DFT results

With r²SCAN, we obtain for SrCa2Zn (P4mm) a bulk modulus K of 21 GPa.
Calculations on AuCu4In (F-43m) with GGA-PBEsol yield a bulk modulus K of 140 GPa.
With r²SCAN+rVV10, we obtain for LiTl2SbS4 (I-4) an average Bader volume of Li of 3.7 Å³, an average Bader volume of Tl of 31.4 Å³, an average Bader volume of Sb of 18.4 Å³ and an average Bader volume of S of 31.6 Å³.
With r²SCAN shifted to the HSE06 gap + spin-orbit coupling, we obtain for K2 O7 U2 (P2<sub>1</sub>/c, no. 14) a n<sub>b</sub>(589 nm) of 1.94, a n(589 nm) nearly ⊥ bc of 1.97 and a refractive index at 5° from [001] at a wavelength of 589 nm of 1.99.
With HSE, we obtain for Ca4 O9 Ta2 (P6<sub>3</sub>/m, no. 176) a computed minimum vertical gap between the valence and conduction bands of 6.28 eV, a computed E<sub>g</sub> (with SOC) of 6.13 eV and a computed smallest same-k valence-to-conduction gap with SOC of 6.23 eV.
With r²SCAN, we obtain for Bi4MgO8 (P1) (remark: signs depend on the cell's orientation) a piezoelectric coefficient d<sub>21</sub> of -11.6 pC/N, a piezoelectric coefficient d<sub>22</sub> of -0.4 pC/N, a piezoelectric coefficient d<sub>23</sub> of 6.1 pC/N, a piezoelectric coefficient d<sub>24</sub> of 2.0 pC/N, a piezoelectric coefficient d<sub>25</sub> of -86.9 pC/N and a piezoelectric coefficient d<sub>26</sub> of -57.8 pC/N.
With r²SCAN, we obtain for Na3AlAs2 (Ibam) (at 300 K) a percentage ratio of third-order to harmonic forces under classical thermal sampling of 23, a percentage contribution of four-phonon processes to the scattering of heat-carrying phonons of 18 and a percent of lattice heat conduction due to interband phonon tunneling of 17.
Calculations on a Nb<sub>Ti</sub> center in Ba1 O3 Ti1 (C222<sub>1</sub>, no. 20) (Wyckoff position 4a (0.03, 0, 0)) with r²SCAN with HSE06 band edges (remark: further charges may be stable) yield a transition level ε(0/+) measured from the VBM of 3.47 eV.
Calculations on B2 Mn1 (Pmmn, no. 59) with r²SCAN yield a Mn 3d PDOS per atom integrated over occupied states of 5.8, an occupied Mn 3d band centre relative to E<sub>F</sub> of -2.59 eV, a B 2p PDOS per atom integrated over occupied states of 2.5 and an occupied B 2p band centre relative to E<sub>F</sub> of -4.91 eV.
With r²SCAN, we obtain for Cl5 Gd1 Na2 (Pnma, no. 62) a volume per atom of 23.7 Å³/atom.
Calculations on Li2CoMn(PO4)2 (P21/m) with r²SCAN+U yield a largest sphere-integrated spin magnetic moment of 4.23 μ_B.
Calculations on conduction-band electrons in C<sub>8</sub>H<sub>8</sub>Cl<sub>2</sub>N<sub>4</sub>Zn (Ccce, no. 68) with HSE06 + spin-orbit coupling yield a Seebeck coefficient (1e+18 cm⁻³ doping, 600 K) of -720 μV/K, a Seebeck coefficient (1e+19 cm⁻³ doping, 600 K) of -522 μV/K, a Seebeck coefficient (1e+20 cm⁻³ doping, 600 K) of -325 μV/K and a Seebeck coefficient (1e+21 cm⁻³ doping, 600 K) of -133 μV/K.
Calculations on Cl1 F1 I1 Sc1 (R3m, no. 160) with HSE06+D3(BJ) yield a softest optical mode frequency at q = 0 (negative if unstable) of 99.18 cm-1.
With HSE, we obtain for YSi2 (P6/mmm) a softest optical mode frequency at q = 0 (negative if unstable) of 119.8 cm-1.
With r²SCANh, we obtain for Ge1 Sb4 Se4 (P-3m1, no. 164) a net magnetization of 0.00 μB/atom.
Calculations on ScRhGe (Pnma) with r²SCAN yield a bulk modulus K of 147 GPa.
With r²SCAN+rVV10, we obtain for C<sub>3</sub>H<sub>9</sub>AsN<sub>6</sub>O<sub>4</sub> (P-1, no. 2) an enthalpy of formation of -0.57 eV/atom.
Calculations on VHTeSe (R3m) with r²SCAN+rVV10 shifted to the HSE06 gap yield a computed onset–gap separation (E<sub>onset</sub> − E<sub>gap</sub>) of 0.61 eV, an optical absorption edge at 10 μm⁻¹ (direct transitions only) of 1.95 eV, an α<sub>dir</sub>(589 nm) of 24 per μm and a theoretical maximum power conversion efficiency of a 0.5 μm thick solar cell from direct absorption of 15.8 %.
Calculations on Pt4Se3S5 (Pm) with rev-vdW-DF2 yield a volume per atom of 20.5 Å³/atom.
With r²SCAN+D3(BJ), we obtain for C<sub>10</sub>H<sub>6</sub>Cl<sub>2</sub>N<sub>2</sub>O<sub>4</sub> (P-1, no. 2) a volume per atom of 11.5 Å³/atom. Experiment gives it a volume of 11.90 Å³/atom (150 K, diffraction).
With r²SCAN+rVV10, we obtain for hexagonal ZrB<sub>2</sub>(10-11) on top of orthorhombic ScGe(111) an interfacial work of separation of 2.76 J m⁻², a closest atomic contact across the interface of 2.26 Å and a Φ(ZrB<sub>2</sub>) − Φ(ScGe) of -0.15 eV.
With r²SCAN, we obtain for Ba1 Ge3 K4 O9 (C2, no. 5) an electron band mass of 0.47 m0.
With r²SCAN, we obtain for C3 Cr1 La3 (Cmcm, no. 63) an average Bader volume of La of 21.9 Å³, an average Bader volume of Cr of 13.6 Å³ and an average Bader volume of C of 17.7 Å³.
With PET-OMAD-S (machine-learned potential), we obtain for ordered ZnS<sub>0.5</sub>Se<sub>0.5</sub> (P3m1, no. 156) (under biaxial strain of -0.5% in the (0001) plane) an orientation-averaged phonon thermal conductivity at 300 K of 17.10 W/mK, a lattice thermal conductivity κ<sub>⊥</sub> (normal to c) at 300 K of 17.90 W/mK, a κ<sub>L</sub>,c(300 K) of 15.49 W/mK and a mean phonon thermal conductivity κ<sub>ph</sub> at 300 K, excluding phonon-isotope scattering of 17.89 W/mK.